Measurements on BP (F-43m) find a bulk modulus of 172 GPa, a shear modulus of 157 GPa (polycrystal, derived from nanoindentation modulus and X-ray bulk modulus) and a Young's modulus of 362 GPa (polycrystal, nanoindentation). According to HSE06, BP [P6$_3$mc] has a bulk modulus calculated with the HSE06 hybrid functional of 174 GPa, an elastic shear modulus μ at the HSE06 level of 175 GPa and a modulus of elasticity (HSE06) of 394 GPa.